{"formula": "rhombohedral MgCdO₂", "sg": "R3̄m", "case": "vacancy on the Cd sublattice (V_{Cd})", "xc": "DFT-HSE06", "remark": "further charges may be stable", "(+2/−2) thermodynamic transition level above the valence band edge [eV]": 0.68, "(+2/−2) thermodynamic transition level below the conduction band edge [eV]": 2.25}
{"formula": "RuAl2", "sg": "Fddd", "xc": "PET-MAD-S 1.6 (machine-learned potential)", "minimum optical phonon frequency ω_min at the Γ point (imaginary modes negative) [cm-1]": 125.5}
{"formula": "tetragonal Y₂MnNi₉", "sg": "P4/mmm", "xc": "DFT-r2SCAN", "V/N [Å^3/atom]": 13}
{"formula": "cubic Os₂MnAl", "sg": "Fm3̄m", "xc": "DFT-r2SCAN", "shortest Os–Al distance [Å]": 2.58, "shortest Os–Mn distance [Å]": 2.58}
{"formula": "trigonal Ba₃TeS₂", "sg": "P3̄m1", "case": "(101̄1) surface, outermost layer a half-occupied layer of Ba, subsurface S, Ba and Te, from the bulk band edges", "xc": "r2SCAN+rVV10", "VBM depth below vacuum [eV]": 3.9}
{"formula": "zinc blende MgSe", "case": "+2.25% biaxial strain in (111), no Poisson relaxation", "lab value": "unstrained MgSe (phase not stated): refractive index 2.42 (at 589 nm)", "xc": "G0W0+BSE", "real part of the complex refractive index at 589 nm with excitonic effects": 2.234}
{"formula": "orthorhombic GeS₂", "lab value": "GeS2 (P21/c): formation enthalpy -125 kJ/mol (at 298 K, by fluorine bomb calorimetry)", "xc": "r2SCAN+D4", "ΔHf [eV atom⁻¹]": -0.4}
{"formula": "amorphous Al74Si26 oxide", "xc": "r2SCAN+rVV10", "remark": "a learned potential made the glass", "material density [g/cc]": 2.899, "elastic modulus (E) [GPa]": 125.586, "average cation coordination": 4.441, "average bond length d_avg [Å]": 1.771, "formation energy relative to the pure elements [eV atom⁻¹]": -3.123}
{"formula": "orthorhombic LaCo₂B₆", "sg": "Immm", "xc": "DFT-r2SCAN", "rigidity modulus [GPa]": 161, "elastic modulus (E) [GPa]": 390, "Poisson coefficient": 0.22, "D_calc [g/cc]": 6.41, "bulk modulus (K) [GPa]": 228, "AU": 0.28}
{"formula": "tetragonal Ru₂NiGa", "sg": "P4/mmm", "xc": "DFT-HSE06", "DOS within ~0.2 eV of EF [states/eV per atom]": 0.547, "average Fermi velocity [10⁵ m/s]": 5.473, "GH [GPa]": 130.9, "aggregate Young's modulus Y (VRH) [GPa]": 336.1, "elastic tensor component C11 [GPa]": 471.0, "elastic tensor component C12 [GPa]": 83.95}
{"formula": "hexagonal La₂Ni₂GeP", "sg": "P6̄m2", "xc": "DFT-r2SCAN", "interband ε2 at 3 eV": 8.8, "interband ε2 at 5 eV": 7.5}
{"formula": "zinc blende GaP", "case": "electron carriers", "xc": "PBEsol on HSE06 bands", "remark": "The power factor isn't converged with the carriers' mesh of wavevectors", "charge-carrier drift mobility μ at a temperature of 300 K [cm²/(V s)]": 340, "weighted mobility μw at 300 K [cm²/(V s)]": 540, "diffusion coefficient D at 300 K [cm²/s]": 8.8, "momentum scattering time (300 K) [fs]": 67, "relative contribution of the acoustic branches to electrical resistivity (nearest 5%)": 55, "conductivity effective mass m*c at T = 300 K [m0]": 0.35}